| formula | symmetry | case | method | remark | result | measured |
|---|---|---|---|---|---|---|
| CaFeF4 | C2/c | - | r²SCAN+U | - | iron site moment 3.45 Bohr magnetons | - |
| Nb2Fe3Ga | P63/mmc | - | r2SCAN meta-GGA | - | modulus of rigidity 86 GPa; elastic modulus 220 GPa | - |
| olivine LiFeAsO4 | Pnma | - | r²SCAN+U | - | electron density-of-states effective mass 0.48 m0; N_c at room temperature 8.2e+18 cm^-3; E(next same-spin CB) − E(lowest CB) 1.13 eV; hole mass 22 m0; density-of-states mass m_d* for holes 15 m0; effective density of states in the valence band at room temperature 1.5e+21 cm^-3 | - |
| potassium dichloroiodate (KICl2) | P21/c | - | r²SCAN+rVV10 | - | electron density-of-states effective mass 5.1 m0; N_c at room temperature 2.9e+20 cm^-3; ΔE to next CB 0.00 eV; hole mass 16 m0; density-of-states mass m_d* for holes 13 m0; effective density of states in the valence band at room temperature 1.2e+21 cm^-3 | - |
| chlorogermane (GeH3Cl) | Cmc21 | biaxially strained by +2% in the (001) plane | r²SCAN+D3(BJ) | - | directionally averaged hole effective mass (harmonic mean) 1.439 m0; strain energy per atom 0.490 meV per atom; average in-plane stress (tensile positive) 0.243 GPa | - |
| Ag4CuIn3 | P3m1 | - | optB88-vdW | - | density of states within about 0.2 eV of the Fermi energy 0.283 states/eV per atom | - |
| Ba2MgB2S6(001) | C2/m | top layer Ba, then 2 S, from the bulk band edges | r2SCAN meta-GGA | - | conduction band minimum below the vacuum level 2.56 eV | - |
| cerium gallate (CeGaO3) | Pnma | (001)-oriented surface, thickness t = 5.4 Å | DFT (PBEsol) | - | magnetization M 0.18 Bohr magnetons per atom | - |
| KAlVF6 | Imma | - | HSE06 hybrid DFT | - | calculated smallest valence-to-conduction band separation at the same k-point 3.54 eV | - |
| CuC3H6S3I | P-1 | - | r²SCAN+rVV10 | - | splitting of the top two valence bands 0.23 eV | - |
| wolframite-type gallium tantalate | - | Cl_O center, 4g site at (0.23, 0.11, 0.92) | r²SCAN with HSE06 band edges | - | number of unpaired electrons (q = +1) 0.00; number of unpaired electrons (q = 0) 1; number of unpaired electrons (q = -1) 0.00 | - |
| AlB2N3 | P63mc | biaxially strained by -1% in the (0001) plane | r2SCAN meta-GGA | - | lowest optical-branch frequency at the BZ center (negative for an imaginary mode) 127.4 cm-1; orientation-averaged phonon thermal conductivity at room temperature 117.2 W/(m K); κ_L perpendicular to c at room temperature 139.0 W/(m K); phonon thermal conductivity along the c-axis at room temperature 73.61 W/(m K); direction-averaged lattice contribution to the thermal conductivity at room temperature with every element isotopically pure 125.7 W/(m K) | - |
| Hf2AuB2 | Cmmm | - | r2SCAN meta-GGA | - | total DOS at the Fermi energy calculated with SOC 0.37 per eV per atom | - |
| OsSbTe | P21 | - | G0W0@r²SCAN (with r²SCAN's spin-orbit coupling added) | - | calculated E_g^dir (G0W0+SOC) 1.45 eV; smallest vertical gap minus band gap by single-shot GW including spin-orbit effects 0.22 eV | - |
| Mo (111) on top of Ti3Al (0001) | - | - | r²SCAN+rVV10 | - | work of separation per unit area 4.40 J m⁻²; minimum distance across the interface d_min 2.43 Å; Φ(Mo) − Φ(Ti3Al) -0.36 eV | - |
| LaNiAl4 | Pmma | - | r2SCAN meta-GGA | - | resistivity × MFP, worst axis 22.5 ×10⁻¹⁶ Ω m² | - |
| Hf0.75Si0.13Ge0.12O2 glass | - | - | r²SCAN+rVV10 | a learned potential made the glass | harmonic lattice specific heat C_V at 100 K 0.127 J g⁻¹ K⁻¹; harmonic lattice specific heat C_V at 150 K 0.189 J g⁻¹ K⁻¹; harmonic lattice specific heat C_V at 200 K 0.239 J g⁻¹ K⁻¹; harmonic lattice specific heat C_V at 250 K 0.277 J g⁻¹ K⁻¹; harmonic lattice specific heat C_V at room temperature 0.306 J g⁻¹ K⁻¹; harmonic lattice specific heat C_V at 400 K 0.344 J g⁻¹ K⁻¹ | - |
| PrPt3B | P4mm | electron carriers | HSE06 hybrid DFT | - | Seebeck coefficient at 900 K and a carrier concentration of 1e+18 cm⁻³ 1 μV K⁻¹; Seebeck coefficient at 900 K and a carrier concentration of 1e+19 cm⁻³ 1 μV K⁻¹; Seebeck coefficient at 900 K and a carrier concentration of 1e+20 cm⁻³ 0 μV K⁻¹; Seebeck coefficient at 900 K and a carrier concentration of 1e+21 cm⁻³ -4 μV K⁻¹ | - |
| Hf4PtAl | I422 | - | r2SCAN meta-GGA | - | total DOS at the Fermi energy calculated with SOC 0.83 per eV per atom; cohesive energy including spin-orbit coupling 6.03 eV per atom | - |
| LaMo5 | P4/mmm | - | BEEF-vdW | - | lowest optical-branch frequency at the BZ center (negative for an imaginary mode) 70.11 cm-1 | - |
| La3Au2Si4 | C2/m | - | r2SCAN meta-GGA | - | total DOS at the Fermi energy calculated with SOC 0.48 per eV per atom | - |
| CeCu2BiO2Se2 | P4mm | - | DFT (PBEsol) | - | density of states within about 0.2 eV of the Fermi energy 1.174 states/eV per atom; degree of spin polarisation around E_F 93.52 %; largest atomic spin magnetic moment 0.741 Bohr magnetons | - |
| defect chalcopyrite HgAl2Te4 | - | hole-type charge carriers | r²SCAN+SOC | - | peak relaxation-time-normalized power factor at room temperature with S at least 100 μV K⁻¹ in absolute value 7.0 ×10¹⁰ W/(m K² s) | - |
| HfPdAg | I4mm | - | r2SCAN meta-GGA | - | bulk modulus B_0 153 GPa | - |
| Np2AsON | P3m1 | - | r2SCAN meta-GGA | - | mean net atomic charge of Np from Bader analysis 2.04 e; mean net atomic charge of As from Bader analysis -1.26 e; mean net atomic charge of O from Bader analysis -1.28 e; mean net atomic charge of N from Bader analysis -1.54 e | - |
| Sc3Au4Zn2Ga2 | P-3m1 | - | r2SCAN meta-GGA | - | mean Sc Bader volume 11.4 Å^3; mean Au Bader volume 26.8 Å^3; mean Zn Bader volume 16.2 Å^3; mean Ga Bader volume 15.9 Å^3 | - |
| Ag5ScSe4 | C2/m | - | r2SCAN meta-GGA | - | Pugh's ductility index (B/G) 4.60; longitudinal sound velocity 3.42 km s⁻¹; transverse speed of sound 1.40 km s⁻¹; v_m 1.59 km s⁻¹; Θ_D 171 K; κ_L,min 0.45 W/(m K) | - |
| Sb4S2Se3Te | Pm | - | r²SCAN+D3(BJ) | - | formation energy from the elements -0.22 eV per atom | - |
| CaB2F8 | P-3m1 | (0001) plane strained biaxially by +1.6%, remaining dimensions unchanged | HSE06+BSE | - | lowest direct exciton binding energy 1.942 eV; spectral position of the lowest-energy bright exciton 8.516 eV; BSE refractive index at 589 nm 1.405 | unstrained CaB2F8 (Pbca): refractive index = 1.36 (single crystal, at 589 nm, middle principal value) |
| Ba6Ca2RuIr3O18 | Cm | - | r2SCAN meta-GGA | - | centroid of the Ba-projected phonon DOS 82 cm-1; centroid of the Ca-projected phonon DOS 271 cm-1; centroid of the Ru-projected phonon DOS 248 cm-1; centroid of the Ir-projected phonon DOS 195 cm-1; centroid of the O-projected phonon DOS 380 cm-1 | - |
| BaAu4Sn | C2/m | - | r2SCAN meta-GGA | - | Fermi-level density of states 0.39 per eV per atom | - |
| RhGe | Pnma | - | revTPSS | - | volume 14.7 Å^3/atom | volume = 15.01 Å³/atom (diffraction) |